DFT-r2SCAN gives Ba6Pt2AuN in R3 a shear modulus of 10.4 GPa, a Young's modulus of 27.8 GPa, a Poisson ratio of 0.34, a density of 6.44 g/cm³, a hydrostatic bulk modulus of 29.4 GPa and a universal anisotropy index of 0.68.

r2SCAN+rVV10 gives CsCl-type PrMg(100) on an A15 Nb3Au(100) substrate a work of separation of 2.71 J/m², a shortest distance across of 2.93 Å and a contact potential of -1.96 eV.

HSE06 with spin–orbit coupling predicts that SnCdAg2Se3S in No. 8 has a undoped conductivity over relaxation time (600 K) of 0.0013 ×10¹⁸ per Ω m s and a undoped conductivity over relaxation time (900 K) of 0.037 ×10¹⁸ per Ω m s.

DFT-r2SCAN gives TaTiLuO6 in No. 14 a calculated least direct gap of 3.89 eV.

DFT-r2SCAN predicts that Zn9IrRh2 in No. 2 has a field gradient Vzz (Rh) of -5.13 ×10²¹ V/m² and a field gradient's asymmetry (Rh) of 0.04.

DFT-r2SCAN gives CaCuPtSi2 in I-4m2 (+1.2% biaxial strain in the (001) plane) (remark: without LO-TO splitting) a highest zone-center phonon of 395 cm⁻¹.

HSE06 with spin–orbit coupling gives In0.6875Al0.3125As0.6875Sb0.3125/In0.8125Al0.1875As0.8125Sb0.1875, pseudomorphic on InAs(001) an electron barrier from the first layer into the second of -0.234 eV, a hole barrier from the first layer into the second of 0.074 eV, a calculated first layer's gap of 0.635 eV and a calculated second layer's gap of 0.475 eV.

r2SCAN+rVV10 gives melt-quenched amorphous AlTiHfOx (Al:Ti:Hf = 45:30:25) (remark: a learned potential made the glass; this method failed its lab check; its conductivities tend to be low) a Allen-Feldman thermal conductivity (100 K) of 0.404 W/(m K), a Allen-Feldman thermal conductivity (150 K) of 0.621 W/(m K), a Allen-Feldman thermal conductivity (200 K) of 0.791 W/(m K), a Allen-Feldman thermal conductivity (250 K) of 0.919 W/(m K), a Allen-Feldman thermal conductivity (400 K) of 1.14 W/(m K) and a Allen-Feldman thermal conductivity (500 K) of 1.21 W/(m K).

r2SCAN+rVV10 with HSE06 band edges gives F incorporated on the Se sublattice in CuYBaSe3 in No. 63 (at (0, 0.36, 0.56), Wyckoff 8f, defect E_form minimized over allowed chemical potentials) a formation energy with Fermi level at valence band top (charge +1) of 0.67 eV, a formation energy with Fermi level at valence band top (charge 0) of 2.41 eV and a formation energy with Fermi level at valence band top (charge -1) of 4.60 eV.

PET-OMat-S (machine-learned potential) predicts that IrRh3 in No. 221 (uniaxially strained by -1.5% along [001]) has a lowest optical phonon at the zone centre (negative if imaginary) of 144.5 cm⁻¹.

PET-OMat-S (machine-learned potential) gives the (11-20) face of ZnKSb in No. 194 (9.0 Å thick film) a surface energy of 0.34 J/m².

r2SCAN+rVV10 predicts that Zr2TeS3 in No. 12 (300 K) has a lattice thermal conductivity (a) of 2.1 W/(m K), a lattice thermal conductivity (b) of 9.0 W/(m K) and a lattice thermal conductivity (c) of 5.9 W/(m K).

r2SCAN+rVV10 predicts that Mg3Si2O5(OH)4 in P63cm has a volume of 9.8 Å³ per atom. In experiments on Mg3Si2O5(OH)4 (P63cm), the volume is 9.89 Å³/atom (diffraction).

DFT-r2SCAN predicts that Zn2Pt8Si in No. 12 has a formation energy of -0.40 eV per atom.

r2SCAN+U predicts that nickel(II) molybdate (NiMoO4) in No. 109 has a magnetic moment of 0.33 μB per atom.

DFT-HSE06 predicts that an In vacancy in tetragonal silver indium disulfide (remark: further charges may be stable) has a transition level above valence band (+3/+2) of 0.14 eV, a transition level below conduction band (+3/+2) of 1.39 eV, a transition level above valence band (+2/+1) of 0.17 eV, a transition level below conduction band (+2/+1) of 1.36 eV, a transition level above valence band (+1/-1) of 0.72 eV and a transition level below conduction band (+1/-1) of 0.81 eV.